Sc6TcO12 (R-3) was studied in DFT-r2SCAN, where its density equals 4.34 g/cm³ and its cohesive energy equals 6.74 eV/atom.

Within DFT-r2SCAN, Cu13Au2 (P-1, No. 2) is found to have a volume of 12 Å³/atom.

P-type carriers in lead sulfate (PbSO4) (Pnma, No. 62) was studied in HSE06 + SOC, where its Seebeck coefficient at 600 K (doping 1e+18 per cm³) equals 712 μV/K, its Seebeck coefficient at 600 K (doping 1e+19 per cm³) equals 514 μV/K, its Seebeck coefficient at 600 K (doping 1e+20 per cm³) equals 321 μV/K and its Seebeck coefficient at 600 K (doping 1e+21 per cm³) equals 156 μV/K.

Within DFT-r2SCAN, La(CN2)Cl (P21/m, No. 11) is found to have a mean phonon frequency (La) of 118 cm-1, a mean phonon frequency (C) of 862 cm-1, a mean phonon frequency (N) of 569 cm-1 and a mean phonon frequency (Cl) of 170 cm-1.

Within r2SCAN+U, MoO2 (Fm-3m) (at 300 K) is found to have a lattice thermal conductivity of 41 W/(m K), an isotopically pure lattice thermal conductivity of 43 W/(m K), a lattice thermal conductivity in 100 nm grains of 23 W/(m K), a lattice thermal diffusivity of 14 mm²/s, an isochoric heat capacity of 2.92 MJ/(m³ K) and a heat capacity weighted anharmonic linewidth percent of frequency of 1.1.

The (0001) face of Yb2O2(CN2) (P-3m1, No. 164) (terminated by O over Yb) was studied in DFT-r2SCAN, where its surface energy equals 1.0 J/m2.

Ba5SrS4O2 (C2/m) was studied in DFT-r2SCAN (remark: doubtful: the cell and its end members may not have kept one structure), where its energy of mixing from Ba5SrO6 and Ba5SrS6 in the C2/m structure equals 98.43 meV/atom.

Within r2SCAN+U shifted to the HSE06 gap, Sr3VSi2O8 (P-3m1, No. 164) is found to have a refractive index at long wavelengths of 1.79, an electronic permittivity of 3.19, a refractive index at 589 nm of 1.81, a birefringence at long wavelengths of 0.028, a birefringence at 589 nm of 0.029 and a Abbe number of 49.

KInO2 (P63/mmc, No. 194) was studied in DFT (LDA), where its formation energy equals -1.9 eV/atom.

Within r2SCAN+rVV10 and r2SCAN, YInS2 (R3m, No. 160) is found to have a largest longitudinal e of 1.49 C/m², a largest longitudinal d of 23.2 pC/N, a largest shear d of 37.8 pC/N, a size of hydrostatic d of 28.8 pC/N, a largest longitudinal g of 65.7 mV m/N and a largest thickness coupling k2 of 7.0 %.

Mg2CrSbO6 (P21/m) was studied in r2SCAN+U, where its site moments (Cr) equals 2.45 μB.

Zr6AlO (R-3) was studied in r2SCAN with the coupling to phonons, where its Sommerfeld coefficient γ in r2SCAN, with any correction for spin-orbit coupling equals 29.09 mJ/(mol K²).

C16H16N2O10Zn (P1) was studied in r2SCAN+rVV10, where its electron effective mass equals 3.20 m_e.

TlMnSnBr6 (P312, No. 149) was studied in r2SCAN+U+rVV10, where its electron mass (in the ab plane) equals 11 m_e and its electron mass (along c) equals 16 m_e.

Within DFT-r2SCAN, BaCo2GeAs (I4mm, No. 107) is found to have a plasma frequency of 2.90 eV, a rms Fermi velocity of 3.64 ×10⁵ m/s, a resistivity times mean free path of 22.2 ×10⁻¹⁶ Ω m², a lowest plasma frequency of 1.55 eV, a highest plasma frequency of 3.38 eV and a resistivity times mean free path along best axis of 16.4 ×10⁻¹⁶ Ω m².

MnFe2PtN (P4/mmm) was studied in DFT-r2SCAN, where its sizes of spin moments (with spin-orbit coupling, Mn) equals 3.17 μB, its sizes of spin moments (with spin-orbit coupling, Fe) equals 2.72 μB, its sizes of spin moments (with spin-orbit coupling, Pt) equals 0.41 μB and its net spin moment (with spin-orbit coupling) equals 9.60 μB per formula unit.

RbK2Mn2F7 (I4/mmm) was studied in r2SCAN+U, where its shear modulus equals 25.3 GPa, its Young's modulus equals 65.8 GPa, its Poisson ratio equals 0.30, its density equals 3.52 g/cm³, its hydrostatic bulk modulus equals 55.3 GPa and its universal anisotropy index equals 0.32.

CuAlOSe (P4/nmm, No. 129) was studied in DFT-r2SCAN, where its density equals 5.68 g/cm³.

Within SOGGA11-X, Gd2S3-type Y2O3 (Pnma) (+1.6% biaxial strain in the (001) plane) is found to have a computed band gap of 6.4 eV. In the lab, unstrained Y2O3 (Ia-3) shows an optical gap of 5.61 eV (polycrystal, Tauc analysis of the UV absorption edge).

barium germanate (BaGeO3) (P-62m, No. 189) was studied in DFT-r2SCAN, where its hole mass (in the ab plane) equals 15 m_e and its hole mass (along c) equals 0.97 m_e.

Within PBEsol+DMFT, MoIr3 (P63/mmc) is found to have a largest lasting moment of a d shell in the paramagnet of 0.125 μB, a largest instantaneous moment of a d shell of 1.759 μB and a mass enhancement of the quasiparticles of 1.033.

Within DFT-r2SCAN, Zr2Fe3Al (R-3m, No. 166) is found to have a field gradient Vzz (Al) of -1.16 ×10²¹ V/m², a field gradient's asymmetry (Al) of 0.00, a quadrupole coupling size (Al) of 4.12 MHz and a highest NQR line (Al) of 1.24 MHz.

cristobalite-like germanium diselenide (I-42d, No. 122) was studied in r2SCAN+rVV10 and r2SCAN, where its strongest Raman line equals 180 cm-1, its strongest Raman line percent of area equals 57, its strongest Raman line efficiency equals 7600 ×10⁻⁹ per cm per sr, its total Raman efficiency equals 13000 ×10⁻⁹ per cm per sr and its mean electronic permittivity equals 6.93.

Within DFT-r2SCAN, BeCu2Br4 (I-42m, No. 121) is found to have a lowest optical phonon at the zone centre (negative if imaginary) of 50.68 cm⁻¹, a mean electronic relative permittivity of 3.968, a long-wavelength refractive index (mean over directions) of 1.992 and a birefringence (extraordinary less ordinary index) of -0.010.